DFT results

In the lab, LiInSe2 (Pna21) shows a band gap of 2.86 eV. r²SCAN+rVV10 gives LiInSe2 (Pna21) a calculated E_g (direct) of 2.14 eV.

As measured, Sr2SnO4 (Cmce) has an optical gap of 4.6 eV (roughly, at an unstated temperature, by optical absorption). HSE06 hybrid DFT gives the strontium tin oxide Sr2SnO4 (Pbam) a calculated E_g (direct) of 4.21 eV and a calculated band-gap energy (incl. SOC) of 4.13 eV.

HSE06 hybrid DFT predicts that BaSb2O6 (P-31m) has a calculated E_g (direct) of 4.94 eV, a calculated band-gap energy (incl. SOC) of 4.83 eV and a calculated smallest same-k valence-to-conduction gap with SOC of 4.91 eV.

PBE0 predicts that AcB6O18Ra6Tm (R-3) (remark: 4f levels left out) has a calculated E_g (direct) of 6.35 eV and a calculated band-gap energy (incl. SOC) of 6.25 eV.

HSE06 hybrid DFT predicts that PKU-5 (Al4B6O15) has a calculated E_g (direct) of 7.95 eV and a calculated band-gap energy (incl. SOC) of 7.76 eV.

HSE06 hybrid DFT predicts that C26H22Cu3N8O10 (P-1) has a calculated E_g (direct) of 2.56 eV.

HSE06 hybrid DFT predicts that the strontium lead telluride Sr3PbTe4 (P4/mmm) has a calculated E_g (direct) of 1.83 eV, a calculated band-gap energy (incl. SOC) of 1.15 eV and a calculated smallest same-k valence-to-conduction gap with SOC of 1.15 eV.

HSE06 hybrid DFT predicts that the silver cobalt iridium fluoride AgCoIrF6 (P-31c) has a calculated E_g (direct) of 3.82 eV and a calculated band-gap energy (incl. SOC) of 3.50 eV.

HSE06 hybrid DFT gives the zinc cobalt chromium oxide ZnCoCr4O8 (F-43m) a calculated E_g (direct) of 4.32 eV.

HSE06 hybrid DFT gives AgCO2N3 (Pbcm) a calculated E_g (direct) of 4.00 eV and a calculated band-gap energy (incl. SOC) of 3.97 eV.

HSE06 hybrid DFT predicts that the cesium lanthanum mercury sulfide CsLaHgS3 (Cmcm) has a calculated E_g (direct) of 2.96 eV, a calculated band-gap energy (incl. SOC) of 2.92 eV and a calculated smallest same-k valence-to-conduction gap with SOC of 2.92 eV.

r²SCAN+U predicts that the sodium nickel manganese oxide Na2NiMn2O6 (C2/m) has a calculated E_g (direct) of 2.64 eV.